Calculated properties

Within PBEsol+DMFT, CoIr2In3 [P-3m1, no. 164] (on the lattice of CoNi2In3) is found to have a largest lasting moment of a d shell in the paramagnet of 0.569 μB, a largest instantaneous moment of a d shell of 1.426 μB and a mass enhancement of the quasiparticles of 1.713.
Within r²SCAN+rVV10, K3Cu3Nb2S8 [C2/c, no. 15] is found to have a calculated least direct gap of 2.21 eV.
Within DFT (r2SCAN), LaPt2Ga [Pnma, no. 62] is found to have a states at the Fermi level per eV per atom of its element (La 5d) of 0.38, a states at the Fermi level per eV per atom of its element (La 4f) of 0.062, a states at the Fermi level per eV per atom of its element (Pt 5d) of 0.17, a states at the Fermi level per eV per atom of its element (Ga 4s) of 0.055 and a states at the Fermi level per eV per atom of its element (Ga 4p) of 0.46.
A neutral selenium monovacancy (V_Se) (next to 3 Ca, 1 Ge and 2 Sn) in Ca2SnGeSe4 [P2/m, no. 10] (32-atom cell) was studied in hybrid DFT (HSE06), where its calculated widest gap near the Fermi level equals 1.363 eV and its calculated gap between filled and empty levels equals 1.363 eV.
Within optB86b-vdW, LiGaSe2 [Pna21] is found to have an energy of formation of -0.90 eV per atom.
Within hybrid DFT (HSE06), Pb3CdF8 [Pm-3m, no. 221] is found to have a calculated least direct gap of 5.64 eV, a calculated band gap with spin-orbit coupling of 5.37 eV and a calculated least direct gap with spin-orbit coupling of 5.37 eV.
Within PBEsol+DMFT, Ni3S [Cmcm, no. 63] is found to have a largest lasting moment of a d shell in the paramagnet of 0.189 μB, a largest instantaneous moment of a d shell of 0.999 μB and a mass enhancement of the quasiparticles of 1.739.
LuPt2Al [Fm-3m, no. 225] was studied in LDA (VWN), where its density of states within about 0.2 eV of the Fermi level equals 0.431 states/eV per atom and its mean Fermi velocity equals 8.219 10⁵ m/s.
NiRuAl2 [Fm-3m] was studied in DFT (r2SCAN), where its colour CIELAB (L*) equals 75, its colour CIELAB (a*) equals 1, its colour CIELAB (b*) equals 2 and its colour CIELAB (C*) equals 3.
Within r²SCAN+rVV10, Ca2CuSb2 [Cmc2_1, no. 36] is found to have a width of hyperbolic range of 0.00 eV and a mean interband ε2 from 800 to 2500 nm of 11.
FeIr3 [P63/mmc] (on the lattice of WIr3) was studied in DFT (LDA), where its calculated band gap equals 0.00 eV.
MgZnCuInS4 [I-4] was studied in r²SCAN+D3(BJ)-ATM, where its static permittivity equals 8.6.
YI3 [R-3, no. 148] (at 300 K) was studied in r²SCAN+rVV10, where its lattice thermal conductivity within one 100 nm grain (a) equals 0.77 W/(m K), its lattice thermal conductivity within one 100 nm grain (b) equals 0.77 W/(m K) and its lattice thermal conductivity within one 100 nm grain (c) equals 0.36 W/(m K).
Within DFT (r2SCAN), a neutral titanium monovacancy (V_Ti) (6-fold site) in Ti5Ga3 [C2/c, no. 15] (32-atom cell) is found to have a mean outward shift of the defect site's first shell of neighbours of -0.083 Å and a largest shift of a host atom of 0.229 Å.
The (0001) surface of Ag3NSeO3 [R3c] was studied in DFT (r2SCAN) (remark: may be polar), where its surface energy equals 0.63 J/m².
Within DFT (r2SCAN), EuCuSn2 [Cmcm, no. 63] is found to have a plasma frequency of 3.30 eV, a rms Fermi velocity of 4.76 ×10⁵ m/s, a resistivity times mean free path of 23.3 ×10⁻¹⁶ Ω m², a lowest plasma frequency of 2.32 eV, a highest plasma frequency of 3.81 eV and a resistivity times mean free path along best axis of 18.9 ×10⁻¹⁶ Ω m².
Rh3Ag [Cmmm, no. 65] (on the lattice of Pd3Ag) was studied in DFT-PBEsol, where its electron-phonon coupling constant λ equals 0.632 and its electrons' mean free path at 300 K equals 2.558 nm.
Na6Ca3P4S16 [R3m, no. 160] was studied in DFT (r2SCAN), where its volume equals 22.0 Å³ per atom.
Within DFT (LDA), cubic LaAlO3 (-1% biaxial strain in the (001) plane) is found to have an energy relative to the unstrained cell of 3.151 meV/atom and a mean in-plane stress, positive in tension of -4.566 GPa.
Within r²SCAN+rVV10, C6H5AgN2O2S [P21/c] is found to have a volume of 10.2 Å³ per atom. In experiments on C6H5AgN2O2S (P21/c), the volume is 10.81 Å³/atom (293 K, diffraction).
Within DFT (r2SCAN), MgRhIn4 [I4/mcm, no. 140] is found to have a unscreened plasma energy of free electrons of 4.40 eV, a least unscreened plasma energy over polarisations of 4.13 eV, a lowest plasmon of 12.17 eV, a plasmonic quality −ε1/ε2 at 633 nm of 0.09, a sunlight absorbed by an opaque piece of 36 % and a daylight through a 10 nm film of 20 %.
Sc4RhAl12 [Im-3m, no. 229] was studied in DFT (r2SCAN), where its interband ε2 (3 eV) equals 16 and its interband ε2 (5 eV) equals 10.
Within DFT (r2SCAN), Ni5Pd2Pt5 [C2/m, no. 12] is found to have a states at Fermi level with spin-orbit coupling of 1.11 per eV per atom.
monoclinic LiYO2 [P2_1/c, no. 14] (at 600 K) was studied in DFT (r2SCAN), where its lattice thermal conductivity within one 100 nm grain (a) equals 3.1 W/(m K), its lattice thermal conductivity within one 100 nm grain (b) equals 3.0 W/(m K) and its lattice thermal conductivity within one 100 nm grain (c) equals 2.8 W/(m K).
Within DFT (r2SCAN), the (01-12) surface of B6P [R-3m] (ending in B over 2 B) is found to have an outer atoms move out from slab middle (B) of -0.14 Å.
Within DFT (r2SCAN), SnAs [C2/m, no. 12] is found to have an energy of formation of -0.08 eV per atom.
Tl3PaNp2S6 [C2/m, no. 12] was studied in r²SCAN+rVV10, where its calculated whole band gap of the insulating spin equals 2.49 eV.
Within r²SCAN+U, NaUO2(CO3) [Pmn2_1, no. 31] is found to have an energy above hull of 34 meV/atom and a density of 5.09 g/cm³.
Within r²SCAN+SOC, TlFe(PO4)2 [C2/m, no. 12] is found to have a magnetic anisotropy constant of 0.17 MJ/m³.
the MnCoB2 (010) surface [Pmc2_1, no. 26] (4.0 Å film) was studied in DFT (r2SCAN), where its net moment equals 1.02 μB per atom.
Within r²SCAN+rVV10, CsSH [I4/m, no. 87] is found to have an elastic constant (C11) of 34.8 GPa, an elastic constant (C12) of 7.4 GPa, an elastic constant (C13) of 10.9 GPa, an elastic constant (C33) of 37.9 GPa, an elastic constant (C44) of 12.0 GPa and an elastic constant (C66) of 9.1 GPa.
Within r²SCAN+rVV10 with HSE06 band edges, P21/m TaSe3(10-1) on F-43m AlSb(110) (remark: this method failed a lab check: a barrier's change between two metals on one substrate) is found to have an electron barrier of 0.846 eV and a hole barrier of 0.708 eV.